K3NdP2S8 (P21/c, 56 atoms per cell, 220 K, diffraction) by measurement -> unit-cell volume 1469 Å³, or 26.24 Å³ per atom
TiTl2I6O18 (R-3, hexagonal axes, 81 atoms per cell, 296 K, diffraction) by measurement -> unit-cell volume 1286 Å³, or 15.88 Å³ per atom
H2C3Br (Pbca, Z = 16, 100 K, diffraction) by measurement -> unit-cell volume 1343 Å³, or 13.99 Å³ per atom
TlBF4 (Pnma, Z = 4, diffraction) by measurement -> unit-cell volume 407.2 Å³, or 16.96 Å³ per atom
Li2PH6O6 (Ia-3, Z = 16, 85 K, diffraction) by measurement -> unit-cell volume 2048 Å³, or 8.53 Å³ per atom
Pt2Si (β, Fe2P type, P-62m, Z = 3) by measurement -> unit-cell volume 133.6 Å³, or 14.84 Å³ per atom
TaS2 (4Hb, P63/mmc, Z = 4) by measurement -> unit-cell volume 227.1 Å³, or 18.93 Å³ per atom
BaGe2P2 (P42mc, Z = 4, single crystal, X-ray diffraction) by measurement -> unit-cell volume 493.3 Å³, or 24.66 Å³ per atom
SrBe2N2 (I4/mcm, Z = 4, diffraction) by measurement -> unit-cell volume 238.6 Å³, or 11.93 Å³ per atom
CdP2 (Pna21, 12 atoms per cell, diffraction) by measurement -> unit-cell volume 276.9 Å³, or 23.07 Å³ per atom
Si2H2O3 (R-3, hexagonal axes, Z = 12, diffraction) by measurement -> unit-cell volume 1109 Å³, or 13.20 Å³ per atom
NiCO3 (calcite type, R-3c, hexagonal axes, Z = 6) by measurement -> unit-cell volume 271.4 Å³, or 9.05 Å³ per atom
KVH2I2O9 (Pbca, 120 atoms per cell, 293 K, diffraction) by measurement -> unit-cell volume 1698 Å³, or 14.15 Å³ per atom
PdSbS (P213, 12 atoms per cell) by measurement -> unit-cell volume 236.6 Å³, or 19.72 Å³ per atom
HfAlCu2 (Fm-3m, 16 atoms per cell) by measurement -> unit-cell volume 235.1 Å³, or 14.69 Å³ per atom
Li3InB2O6 (P21/c, 48 atoms per cell, diffraction) by measurement -> unit-cell volume 464.4 Å³, or 9.67 Å³ per atom